Na3Hg6Sn4F23 in Cm; HSE06; computed smallest direct band-gap energy Eg,dir 3.62 eV
GeSc2Se2Te2 in Imm2, (010) surface, slab thickness = 14.2 Å; PBEsol; surface IP 4.83 eV
BaRh2 in P63/mmc, (10-10) surface; r2SCAN; E_vac − EF 2.15 eV
TiCoIr2 in P4mm; PBEsol; formation energy per atom -0.20 eV per atom
tau-boride Zr2Ni21B6; r2SCAN; ρ_calc 8.50 g/cm3; energy above the lowest-energy combination of other phases -14 meV atom⁻¹; cohesive energy of the solid 5.41 eV per atom; electronic DOS g(EF) 0.66 per eV per atom
RbBr (rubidium bromide) in Pm-3m, under biaxial strain of +2% in the (001) plane; LDA; εs 7.4 [experimental value: unstrained RbBr (Fm-3m): static permittivity = 5 (at 2 MHz)]
PdSO4 (palladous sulfate) in C2/c; r2SCAN; incompressibility 25 GPa
CaNi in R-3m; r2SCAN; ρ_calc 3.32 g/cm3; cohesive energy of the solid 3.48 eV per atom; electronic DOS g(EF) 0.647 per eV per atom
D022 niobium trialuminide; LDA; cell volume per atom 15.3 Å3/atom
NaZnSb (sodium zinc antimonide) in Pnma; r2SCAN; formation energy per atom -0.42 eV per atom
NaAg3S2 in C2/m; r²SCAN+rVV10; cell volume per atom 20.5 Å3/atom [experimental value: NaAg3S2 (Fd-3m): volume = 19.66 Å³/atom (diffraction)]
Li2CuSb in F-43m, +1% uniaxial strain along [111]; PBEsol; lowest zone-centre optic mode frequency (negative when imaginary) 121.7 cm^-1; orientation-averaged phonon thermal conductivity at 300 K 3.989 W m⁻¹ K⁻¹; κL (⊥ c, 300 K) 4.006 W m⁻¹ K⁻¹; lattice contribution to the c-axis thermal conductivity at 300 K 3.954 W m⁻¹ K⁻¹; average lattice thermal conductivity of the isotopically pure crystal at 300 K 4.018 W m⁻¹ K⁻¹